First-principles data

a switching path (energies and Berry phases in r2SCAN) run on Hf4Ca3SrO12 (R3c) finished: ideal switching field = 5.2 MV/cm
r2SCAN+U run on PbMn3B4O12 (R32) finished: electrons per atom (filled shells, B 2p) = 1.0, band centre from the Fermi level (filled shells, B 2p) = -6.17 eV, electrons per atom (filled shells, O 2p) = 5.0, band centre from the Fermi level (filled shells, O 2p) = -4.59 eV
r2SCAN+rVV10 run on C16H30N2NiO10 (P-1) finished: volume = 8.0 Å³/atom
r²SCAN run on SnNi3Sb5 (P2/m) finished: states at the Fermi level = 0.36 per eV per atom
r²SCAN run on BiNi4Ta (P4/nmm), (001) slab finished: adsorption energy of whole H2O in r2SCAN = -0.14 eV
r2SCAN with HSE06 band edges run on Cu2CdGeSeS3 (Cm), interstitial H, in the growth that favours it most finished: formation energy with Fermi level at valence band top (charge +1) = 0.86 eV, formation energy with Fermi level at valence band top (charge -1) = 3.16 eV
HSEsol run on In5RuU (P4/mmm) (remark: not the ground state) finished: theoretical band gap = 0.00 eV
r²SCAN run on AgNiLaGe2 (I-4m2) finished: plasma frequency = 4.90 eV, rms Fermi velocity = 6.41 ×10⁵ m/s, resistivity times mean free path = 13.5 ×10⁻¹⁶ Ω m², lowest plasma frequency = 4.27 eV, highest plasma frequency = 5.97 eV, resistivity times mean free path along best axis = 9.60 ×10⁻¹⁶ Ω m²
r²SCAN run on CaFe2O4-type Ru2NaO4 finished: net moment = 0.00 μB/atom
r²SCAN run on Cr3N2 (I4/mmm) finished: field gradient Vzz (N) = -0.14 ×10²¹ V/m², field gradient's asymmetry (N) = 0.00, quadrupole coupling size (N) = 0.068 MHz, highest NQR line (N) = 0.051 MHz
LDA run on ruthenium metal, +0.8% biaxial strain in the (0001) plane finished: theoretical band gap = 0.00 eV; vs lab value: unstrained Ru (P63/mmc): band gap 0 eV (a metal, no gap)
r2SCAN+U run on CoBa2CsO4 (Cmcm) finished: mean field temperature = 106 K, Curie Weiss temperature = -105 K, magnon bandwidth = 14 meV, fastest magnon speed = 7.2 km/s
r²SCAN run on Al4FeSc2Si2 (I4/mmm) finished: Neel temperature = 249 K, mean field temperature = 455 K, Curie Weiss temperature = -217 K, magnon bandwidth = 341 meV
r²SCAN run on LiSrLa3ZnSb2O12 (Pc) finished: volume = 12.8 Å³/atom
r2SCAN+rVV10 run on FeLiNa3H6 (R-3c) finished: volume = 9.9 Å³/atom
LDA run on WSi2C3 (P6_3mc) finished: theoretical band gap = 0.00 eV
r²SCAN run on Zn2LaSr (P4/mmm) finished: reflectance (450 nm) = 54 %, reflectance (550 nm) = 65 %, reflectance (633 nm) = 60 %, reflectance (650 nm) = 61 %
r2SCAN+rVV10 run on GeI3Br (Pmn2_1) finished: nearest neighbours (Ge–Br) = 2.31 Å, nearest neighbours (Ge–I) = 2.50 Å
HSE06 run on Ga2PAs (R-3m), (11-20) slab, 9.8 Å film (remark: doubtful: it includes the strain energy of another functional's geometry) finished: surface energy = 0.79 J/m2
r²SCAN run on K2AuAgS2 (C2/m) finished: lowest optical phonon at the zone centre (negative if imaginary) = 28.28 cm⁻¹, mean electronic relative permittivity = 4.255, long-wavelength refractive index (mean over directions) = 2.063
revPBE run on sulvanite copper niobium sulfide finished: energy of formation = -0.59 eV/atom
r²SCAN run on AlMnNd3S7 (P6_3), at 600 K finished: frequency below which heat is carried in 100 nm grains (50%) = 39 cm-1, frequency below which heat is carried in 100 nm grains (90%) = 102 cm-1
LDA run on RuMo (Pm-3m) (remark: doubtful) finished: net moment = 0.00 μB/atom
revTPSS run on silver gallium ditelluride (R3m), tellurium-site antimony (SbTe) (next to 1 Ag and 3 Ga), 1 in 14 (remark: doubtful: it includes the strain energy of another functional's geometry) finished: substitution energy = 0.08 eV